Computed values

crystal; symmetry; system; method; remark; result; measured
trigonal ZnMnO₂; P3m1; -; r2SCAN; -; magnetization M 0.00 μB per atom; -
orthorhombic NdPtGe₂; Immm; -; r2SCAN; -; "real part ε_1 of the complex permittivity for 633 nm light 5.1; dielectric loss factor ε″ at 633 nm wavelength 18"; -
tetragonal ZrP₂S₆; P4₂/m; substitutional F impurity at the S site, site 4j at 0.18 0.84 0, in the growth that favours it most; r²SCAN with HSE06 band edges; -; "ΔE_f(q = +1) with the Fermi energy at the VBM 0.05 eV; ΔE_f(q = -1) with the Fermi energy at the VBM 3.06 eV"; -
HgCd2O3; R-3m; interstitial Hg; r²SCAN with HSE06 band edges; further charges may be stable; "zero-phonon line for hole capture in charge state 0 1.06 eV; Franck-Condon shift d_FC for capture of a hole by a center of charge 0 0.29 eV; avg. phonon energy (h⁺ capture at q = 0) 35 meV; classical hole capture barrier (q = 0) 0.50 eV; emission peak energy for radiative hole capture in charge state 0 0.77 eV; PL band width W(300 K) for hole capture by the 0 state 0.31 eV"; -
monoclinic Ba₂LaTaO₆; C2/m; valence-band holes; HSE06 + SOC; -; "largest ratio of power factor to scattering time at room temperature 25 ×10¹⁰ W/(m K² s); largest ratio of power factor to scattering time at 600 K 38 ×10¹⁰ W/(m K² s); largest ratio of power factor to scattering time at 900 K 44 ×10¹⁰ W/(m K² s)"; -
cubic VIrGe; F4̄3m; -; r²SCAN+rVV10; -; bulk modulus 210 GPa; -
tetragonal strontium titanate; P4mm; Sr-on-Ti antisite; r²SCAN with HSE06 band edges; "further charges may be stable; By its imaginary polar vibration the perfect crystal would distort at 0 K, and these numbers are for the undistorted form"; "(−1/−2) level relative to the valence band maximum 0.62 eV; (−1/−2) level's depth below the conduction band minimum 2.74 eV"; -
Sr2BiFeO6; P21/c; -; r²SCAN+U; -; "V_zz(Sr) -4.44 ×10²¹ V/m²; η_Q(Sr) 0.72; magnitude of the Sr quadrupole coupling constant 32.8 MHz; highest-frequency Sr NQR line 5.23 MHz; V_zz(Bi) 2.21 ×10²¹ V/m²; η_Q(Bi) 0.30"; -
orthorhombic DyPdAs; Pnma; -; r2SCAN; -; "real part ε_1 of the complex permittivity for 633 nm light 15; dielectric loss factor ε″ at 633 nm wavelength 18"; -
hexagonal La₆RuSn₂; P6̄2m; tin-119 Mössbauer spectra; r2SCAN; -; "Sn isomer shift relative to CaSnO₃ or SnO₂ 1.87 mm/s; Sn quadrupole splitting 0.15 mm/s; η_Q(Sn) 0.00"; -
C6H8Ag5N3O11S2; C2/m; -; r²SCAN+rVV10; -; valence-band separation E_v1 − E_v2 0.00 eV; -
monoclinic BaPtAs₂; Cm; -; r²SCAN+rVV10; -; "interband absorption onset energy 0.85 eV; total solar absorptance of an opaque surface 57 %; luminous transmittance of a 10 nm thick film 30 %; hyperbolic spectral bandwidth Δ(ħω) 0.00 eV; avg. Im ε_inter for λ from 800 to 2500 nm 7.6"; -
BiAlO3; Pmc21; -; r²SCAN, without spin-orbit coupling, over all directions; -; conduction-band effective mass 0.35 m_e; -
hexagonal Zr₂CrFe₃; P6₃/mmc; -; r2SCAN; -; "optical reflectivity R at 450 nm 57 %; optical reflectivity R at 550 nm 57 %; optical reflectivity R at 633 nm 60 %; optical reflectivity R at 650 nm 61 %"; -
rhombohedral Na₂La₂TiW₂O₁₂; R3̄; no spin; r2SCAN; -; bulk modulus 101 GPa; -
kyanite (Al₂SiO₅); -; -; first-order quasi-harmonic phonons in HSE06 (with r²SCAN's k-mesh correction); -; "HSE06 volume at room temperature including vibrational effects 9.27 Å3/atom; degree of cancellation of the positive part of the thermal expansion by negative-γ phonon modes at room temperature with the HSE06 hybrid functional 0.00 %"; volume 9.17 Å³/atom (diffraction)
tetragonal MnFeAl₂; P4/mmm; +2% biaxial strain in the (100) plane; PBEsol; -; softest optical mode frequency at q = 0 (negative if unstable) 204.9 cm-1; -
ZrTiSi2Se2; P4mm; neutral Se-on-Si antisite, 24-atom cell, from the pure elements; LAK; doubtful: it includes the strain energy of another functional's geometry; formation enthalpy 0.82 eV; -
rhombohedral CaAl₂O(BO₃)₂; R3̄c; -; r2SCAN; -; "average on-site harmonic force constant for calcium 128 N/m; average on-site harmonic force constant for aluminum 473 N/m; average on-site harmonic force constant for boron 652 N/m; average on-site harmonic force constant for oxygen 369 N/m"; -
MgPd14Sb; P4/mmm; -; r2SCAN; -; "Pd 4d projected DOS at the Fermi level (states/eV per Pd atom) 1.07; Sb 5s projected DOS at the Fermi level (states/eV per Sb atom) 0.098; Sb 5p projected DOS at the Fermi level (states/eV per Sb atom) 0.33"; -
tetragonal La₅AlS₄; I4/m; -; HSE06; -; computed VBM–CBM gap 0.00 eV; -
rhombohedral barium hexafluorostannate; R3̄; substitutional Ni impurity at the Sn site, in the growth that favours it most; r²SCAN with HSE06 band edges; -; "ΔE_f(q = 0) with the Fermi energy at the VBM 0.27 eV; ΔE_f(q = -1) with the Fermi energy at the VBM 4.31 eV; ΔE_f(q = -2) with the Fermi energy at the VBM 9.24 eV"; -
orthorhombic La₂Te₂S; Cmc2₁; -; r²SCAN + SOC; -; "undoped electrical conductivity over relaxation time along the a axis at 900 K 0.0020 ×10¹⁸ per Ω m s; undoped electrical conductivity over relaxation time along the b axis at 900 K 0.00065 ×10¹⁸ per Ω m s; ratio of c-axis electrical conductivity to relaxation time at 900 K without doping 0.00098 ×10¹⁸ per Ω m s"; -
monoclinic C₁₆H₁₇NSi; P2₁/m; -; r²SCAN+rVV10; -; "carbon 2p occupation number per atom 3.0; occupied C 2p band centre relative to the VBM -4.35 eV"; -